DFT results

compound	space group	case	functional	remark	result	expt.
As2TeS2	C2/m	(001) surface	r2SCAN+rVV10	-	surface energy γ 0.23 J m-2	-
Cr₄InGaC₂	P6̄m2	-	r2SCAN	-	shear modulus μ 86.9 GPa; Young's modulus (Y) 210 GPa; Poisson coefficient 0.21; density ρ 6.82 g/cm3; K 121 GPa; A^U 0.02	-
mcbirneyite (copper(II) orthovanadate)	-	-	r2SCAN	-	net magnetic moment μ 0.00 μ_B/atom	-
Tl₆SCl₄	P4/mnc	-	r2SCAN+rVV10 and r2SCAN	-	Fröhlich α (electrons) 1.72; polaron binding energy for electrons 39 meV; electron effective mass including polaronic renormalisation 0.46 m₀; Frohlich coupling strength for holes 1.91; Eb (hole polaron) 43 meV; effective mass of the hole polaron 0.48 m₀	-
MnOSe	Pnma	-	r2SCAN+rVV10	-	shear modulus μ 28.7 GPa; Young's modulus (Y) 71.5 GPa; Poisson coefficient 0.25; density ρ 5.31 g/cm3; K 35.5 GPa; A^U 6.4	-
cubic elpasolite cesium sodium yttrium fluoride	-	mobile electrons	HSE06+SOC	-	S at carrier concentration 1e+18 cm⁻³ and T = 900 K -536 μV K⁻¹; S at carrier concentration 1e+19 cm⁻³ and T = 900 K -339 μV K⁻¹; S at carrier concentration 1e+20 cm⁻³ and T = 900 K -157 μV K⁻¹	-
Mg2Rh3P3	Immm	(116) surface	r2SCAN	-	surface energy γ 1.02 J m-2	-
Fe3Ni4	I4/mmm	-	r2SCAN	-	mean net atomic charge of Fe from Bader analysis 0.32 e; mean net atomic charge of Ni from Bader analysis -0.24 e	-
BaSr₃Sn₄O₁₂	Pm	tin-119 Mössbauer spectra	r2SCAN	-	⟨δ⟩ relative to CaSnO₃ or SnO₂ 0.04 mm/s	-
MgCd₃Te₄	I4̄2m	-	PBEsol	-	modulus of rigidity (Hill average) 13.28 GPa; Hill Young's modulus EH 35.87 GPa; c11 50.85 GPa; c12 34.73 GPa; c13 34.73 GPa	-
neodymium hydroxychloride	P2₁/m	-	r2SCAN	-	vibrational free energy at 50 K 135 meV/atom; vibrational free energy at 100 K 133 meV/atom; vibrational free energy at 200 K 124 meV/atom; vibrational free energy at 298 K 107 meV/atom; vibrational free energy at 600 K 25 meV/atom; vibrational free energy at 1000 K -133 meV/atom	-
CaFe₄As₃	Pnma	-	r2SCAN	metallic, and in good metals electrons carry most of the heat	K/G 1.83; speed of longitudinal sound waves 4.57 km/s; transverse wave speed cT 2.57 km/s; average speed of sound 2.86 km/s; Debye temperature 334 K; minimum lattice thermal conductivity 0.83 W/(m·K)	Debye temperature 312 K (orthorhombic, single crystal, calorimetric, relaxation calorimetry)